Simulation summary

According to HSE06 hybrid DFT, rhombohedral cesium actinium selenide (CsAcSe₂) (R3̄m, No. 166) has a computed band gap of 3.2 eV.
According to HSE06 hybrid DFT, LiSn(PO4)(OH) (P-1) has a computed band gap of 3.9 eV.
At the HSE06 hybrid DFT level, monoclinic FePt₂Ni₄ intermetallic (C2/m, No. 12) shows a computed band gap of 0.0 eV.
According to HSE06 hybrid DFT, rhombohedral ZnCN₂ (R3̄m, No. 166) (-1.6% biaxial strain in the (11-20) plane) has a computed band gap of 3.3 eV. As measured, unstrained ZnCN2 (I-42d) has a band gap of 4.32 eV (indirect gap).
According to HSE06 hybrid DFT, C8H12Br4Se (P-1) has a computed band gap of 3.4 eV.
According to PBEsol0, trigonal Sn₄Ge₂S₃Te₃ (P3m1, No. 156) has a computed band gap of 0.6 eV.
At the HSE06 hybrid DFT level, trigonal potassium silver cerium fluoride (KAgCeF₆) (P3̄, No. 147) shows a computed band gap of 2.3 eV.
At the HSE06 hybrid DFT level, CoO (Cccm) shows a computed band gap of 1.9 eV.